Computed values

compound, space group, theory, volume [Å3/atom], expt.
TaW2S2Se4, #156, rev-vdW-DF2, 20.0, -
Sc3VO6, #148, r2SCAN+U, 11.5, -
KHCl2, I4/mcm, DFT (LDA), 21.0, -
Mg3Ir2H12, #8, DFT-r2SCAN, 8.6, -
SrNiIrZn, R3m, DFT-r2SCAN, 20.2, -
MgScAlSe4, #91, DFT-r2SCAN, 23.3, -
WIr3, #221, DFT-PBEsol, 14.3, WIr3 (P63/mmc): volume 14.35 Å³/atom (diffraction)
Al7P2As3Sb2, #160, HISS, 23.7, -